Q: What does r2SCAN give for Ta₂₇Os₁₆C₂₆ (P3̄) (NM calculation)?
A: The formation energy is -0.48 eV/atom.

Task: estimate the r2SCAN result for WRh₂Pt (Amm2).
Answer: elastic constant (C11) 531 GPa, elastic constant (C12) 222 GPa, elastic constant (C13) 215 GPa, elastic constant (C22) 479 GPa, elastic constant (C23) 207 GPa and elastic constant (C33) 480 GPa

Task: estimate the r2SCAN result for Cs₂Ni₃S₄ (Fmmm).
Answer: elastic constant (C44) 0.8 GPa, elastic constant (C55) 14.5 GPa and elastic constant (C66) 19.1 GPa

Q: What does HSE06 with spin–orbit coupling give for negative charge carriers (e⁻) in Ba(ClO₄)₂·3H₂O (P6₃/m)?
A: The Seebeck coefficient at 300 K (doping 1e+18 per cm³) is -411 μV/K, the Seebeck coefficient at 300 K (doping 1e+19 per cm³) is -219 μV/K and the Seebeck coefficient at 300 K (doping 1e+20 per cm³) is -70 μV/K.

Q: What does r2SCAN give for FrK₂Yb(PO₄)₂ (P3̄m1)?
A: The energy above hull is 0.0 meV/atom, the density is 4.98 g/cm³ and the formation energy with spin-orbit coupling is -2.729 eV/atom.

Measurements on Ir (Fm-3m) find a volume of 14.15 Å³/atom (diffraction).
Task: estimate the r2SCAN, at 300 K with vibrations result for iridium.
Answer: volume at 300 K with vibrations by r2SCAN 14.29 Å³ per atom

Task: estimate the r2SCAN result for ScCoGa₃ (Pm3̄m).
Answer: shear modulus 63 GPa and Young's modulus 158 GPa

Task: estimate the PBE0 result for the Fᵢ–Sc_{Zr} pair in baddeleyite (zirconium dioxide) (remark: Sc_Zr–F_i(0) can rearrange into a lower defect; the host may rearrange around Sc_Zr–F_i(0); Sc_Zr–F_i can rearrange into a lower defect).
Answer: transition level above valence band (0/-2) 1.86 eV